ordered Ge$_{0.625}$Si$_{0.375}$SeS (P222) by HSEsol -> cell volume per atom 34.9 Å3/atom
ZnCd$_{3}$Ti$_{11}$Mg$_{6}$CsB$_{30}$ (P3m1) by DFT-r2SCAN -> cell volume per atom 10.6 Å3/atom
K2Li4SbAs (Pmm2) by DFT-PBEsol -> cell volume per atom 25.0 Å3/atom
Hf$_{0.5}$Mn$_{0.5}$CoGe (Pnma), statistically disordered mixed crystal by DFT-r2SCAN -> cell volume per atom 14.3 Å3/atom
Ca$_{4}$TeSeF$_{4}$ (Cmmm), (001) in-plane biaxial strain of +2% by DFT-HSE06 -> cell volume per atom 19.2 Å3/atom
Ag$_{3}$Mg$_{2}$Ca (P4/mmm) by DFT-HSE06 -> cell volume per atom 20.9 Å3/atom
Td-WSe$_{2}$ (Pmn2$_{1}$) by PET-OMat-S+D3(BJ) (machine-learned potential) -> cell volume per atom 20.4 Å3/atom; vs lab value: WSe2 (P63/mmc): volume = 20.26 Å³/atom (diffraction)
Al$_{2}$LaYSi$_{2}$ (P-3m1) by DFT-HSE06 -> cell volume per atom 21.4 Å3/atom
Fe$_{3}$Pt$_{2}$Pd$_{3}$ (R-3m) by DFT-HSE06 (remark: not the ground state) -> cell volume per atom 14.5 Å3/atom
SnAuBaNaS$_{4}$ (I-4) by r²SCAN+rVV10 -> cell volume per atom 25.1 Å3/atom
half-Heusler SnPdTi by r²SCAN+rVV10 -> cell volume per atom 19.4 Å3/atom
BaP2S6 (C2/c) by r²SCAN+rVV10 -> cell volume per atom 25.8 Å3/atom